Simulation summary

Calculations on SrAl2B28 (space group P1) with r2SCAN meta-GGA yield an energy above hull of 4 meV/atom, a cohesive energy of 6.02 eV/atom and a density of 2.93 g/cm³.
With r2SCAN with HSE06 band edges, we obtain for a Nb substitutional on Zr (Nb_{Zr}) in Cu4Zr7S16 (space group #160) (9b (0.16, 0.84, 0.39)) a transition level above valence band (+1/0) of 0.95 eV and a transition level below conduction band (+1/0) of 0.14 eV.
With r2SCAN meta-GGA, we obtain for TbZnSn2 (space group #129) a unscreened plasma energy of free electrons of 5.18 eV, a least unscreened plasma energy over polarisations of 3.86 eV, a lowest plasmon of 14.04 eV, a sunlight absorbed by an opaque piece of 39 %, a daylight through a 10 nm film of 17 % and a width of hyperbolic range of 0.00 eV.
With r2SCAN+U, we obtain for Ba3YFe2O9 (space group #156) a hole mass (in the ab plane) of 5.7 m_e.
Calculations on Hf2ZrNbS8 (space group #156) (under an applied pressure of 8 GPa) with r2SCAN+rVV10 yield a calculated band gap of 0.00 eV.
With r2SCAN meta-GGA, we obtain for Sc2HfRh (space group #63) a permittivity at 633 nm (ε1) of -0.44 and a permittivity at 633 nm (ε2) of 19.
Calculations on Ag7Mg (space group #69) with r2SCAN meta-GGA yield an elastic Debye temperature of 224.4 K.
Calculations on TlLaSeS (space group #160) with r2SCAN+rVV10 yield a distance to the next valence band of 0.93 eV.
With r2SCAN+rVV10, we obtain for Mn3CoSi4 (space group #146) an energy of formation of -0.37 eV/atom.
Calculations on a Be substitutional on B (Be_{B}) in CuBC4N4 (space group #215) with the study of a defect (r2SCAN, along one configuration coordinate) yield a defect's Huang-Rhys factor of 12.6 and a room-temperature width of the acceptor's emission band of 0.48 eV.
With HSE06 hybrid DFT, we obtain for Pd7SnSe2 (space group #139) a calculated band gap of 0.00 eV.
Calculations on Y on Zr's site in amorphous ZrO2 (mean over sites, Fermi level at the valence band's top, against hcp Y and ω-Zr) with r2SCAN meta-GGA (remark: the same calculation in HSE06 failed its lab check; a learned potential made the glass) yield a formation energy (charge 0) of 2.17 eV and a formation energy (charge -1) of 2.48 eV.
Calculations on Ag5BiS4 (space group #59) with r2SCAN meta-GGA yield a distance to the next valence band of 0.29 eV.
Calculations on alpha-cristobalite SiO2 (space group #92) with DFT (PBEsol) yield a volume of 14.9 Å³/atom. Experimentally, it has a volume of 14.27 Å³/atom (296 K, diffraction).
With r2SCAN+rVV10, we obtain for GeSi2As3 (space group C2/m) a mean electron mass of 0.40 m_e.
Calculations on Mg2HgSe3 (space group #9) with r2SCAN+rVV10 yield a calculated band gap of 1.73 eV.
With r2SCAN meta-GGA, we obtain for YPd3P2 (space group #12) a net moment of 0.00 μB/atom.
Calculations on Hf4GeC3 (space group #194) with r2SCAN meta-GGA yield a states at the Fermi level of 0.23 per eV per atom.
Calculations on 3R-WSe2 with r2SCAN+rVV10 yield a rms displacement along one axis at 0 K (W) of 0.028 Å and a rms displacement along one axis at 0 K (Se) of 0.036 Å.
With r2SCAN meta-GGA, we obtain for Ca2Sb2O7 (space group #227) a static permittivity of 11.9.
Calculations on LaN (space group #59) with r2SCAN meta-GGA yield an electrons per atom (filled shells, La 5d) of 1.5, a band centre from the valence band top (filled shells, La 5d) of -1.65 eV, an electrons per atom (filled shells, La 4f) of 0.2, a band centre from the valence band top (filled shells, La 4f) of -1.21 eV, an electrons per atom (filled shells, N 2p) of 4.0 and a band centre from the valence band top (filled shells, N 2p) of -1.32 eV.
With r2SCAN meta-GGA, we obtain for LaMg2NbN4 (space group #31) (remark: signs depend on the cell's orientation) a piezoelectric stress coefficient (e15) of 0.07 C/m², a piezoelectric stress coefficient (e24) of 0.57 C/m², a piezoelectric stress coefficient (e31) of 0.56 C/m², a piezoelectric stress coefficient (e32) of 0.49 C/m² and a piezoelectric stress coefficient (e33) of -1.12 C/m².
With r2SCAN+rVV10, we obtain for KAlTe2 (space group #140) a rms displacement at 298 K (K, c) of 0.137 Å, a rms displacement at 298 K (K, perpendicular to c) of 0.159 Å, a rms displacement at 298 K (Al, c) of 0.101 Å, a rms displacement at 298 K (Al, perpendicular to c) of 0.123 Å, a rms displacement at 298 K (Te, c) of 0.111 Å and a rms displacement at 298 K (Te, perpendicular to c) of 0.119 Å.
Calculations on B4N2PSb (space group #8) ((100) plane strained biaxially by -3%) with rev-vdW-DF2 yield a volume of 11.0 Å³/atom.